Simulation summary

PBEsol+DMFT gives NbRu4Ge3 (space group I4/mmm) a γ of 17.256 mJ/(mol K²).
PBEsol+DMFT predicts that Ta4FeCu3 (space group P4/mmm) has a γ of 22.864 mJ/(mol K²).
PBEsol+DMFT gives Fe3CoMn2 (space group P4/mmm) a γ of 43.116 mJ/(mol K²).
PBEsol+DMFT predicts that V4CuTe8 (space group F-43m) has a γ of 128.05 mJ/(mol K²).
When NbS2 (P63/mmc) is measured, the Sommerfeld coefficient is 18.39 mJ/(mol K²) (below 10 K, from the heat capacity, on a polycrystal). PBEsol+DMFT gives NbS2 (niobium disulfide) (space group R-3m) a γ of 5.145 mJ/(mol K²).
PBEsol+DMFT predicts that V3W5 (space group Im-3m) (-2.4% uniaxial strain along [111]) has a γ of 10.640 mJ/(mol K²).
PBEsol+DMFT gives FeCoSe3 (space group Cmc2_1) a γ of 8.765 mJ/(mol K²).
PBEsol+DMFT gives Ni2Si3 (space group P6_3/mmc) a γ of 3.295 mJ/(mol K²).